Calculated properties

* Li6S2HI (space group C2), (001) biaxial strain, ε = +1.5%: HSE06@PBE calculated smallest direct gap 4.718 eV
* alpha-AlH3: GW (G0W0 from PBE) calculated smallest direct gap 4.706 eV; vs observed: optical gap = 3.72 eV (powder, UV-vis diffuse reflectance absorption edge)
* rock salt BaS (space group Fm-3m), (111) biaxial strain, ε = +1.5%: GW (G0W0 from PBE) calculated smallest direct gap 3.596 eV; vs observed: unstrained BaS (NaCl type, Fm-3m): smallest direct gap = 3.94 eV (single crystal, 2 K, direct gap at X point)
* 3C-SiC (space group F-43m), +4.5% biaxial strain in the (110) plane: GW (G0W0 from PBE) calculated smallest direct gap 4.846 eV; vs observed: unstrained SiC (cubic, F-43m): smallest direct gap = 6.0 eV (300 K)
* zinc-blende CdS (space group F-43m): GLLB-SC calculated smallest direct gap 2.358 eV; vs observed: band gap = 2.4 eV (zincblende, 300 K, direct)
* spinel Rh2MgO4: HSE06@PBE calculated smallest direct gap 2.985 eV
* MgGeO2 (space group P4mm): rev-vdW-DF2 calculated smallest direct gap 2.131 eV
* GeBrI, two-dimensional (2D) nanosheet, bilayer, 180° twist, I on top of I: rev-vdW-DF2 calculated smallest direct gap 2.212 eV
* HP3-SiS2: HSE03 calculated smallest direct gap 3.901 eV
* Li4SnCO6 (space group C2), at 16 GPa: DFT-PBEsol calculated smallest direct gap 3.801 eV
* B1 MgO, sheared by +1.5% between the [110] and [001] axes: GW (G0W0 from PBE) calculated smallest direct gap 7.106 eV; vs observed: unstrained MgO (Fm-3m): band gap = 7.8 eV (direct)
* delta-HAlO2 (space group Pmn2_1), (001) biaxial strain, ε_∥ = +3%, ε_⊥ = 0: DFT-HSE06 calculated smallest direct gap 7.185 eV
* GaScN2 (space group P3m1): DFT-HSE06 calculated smallest direct gap 3.614 eV
* SnSi5C6 (space group Cm), -1% biaxial strain in the (001) plane: GFN1-xTB (tight binding) calculated smallest direct gap 2.049 eV
* InScSTe2, sheet, +2% biaxial strain in its plane: DFT-PBEsol calculated smallest direct gap 1.224 eV
* rutile ZnF2 (space group P42/mnm): GW (G0W0 from PBE) calculated smallest direct gap 7.141 eV; vs observed: band gap = 7.0 eV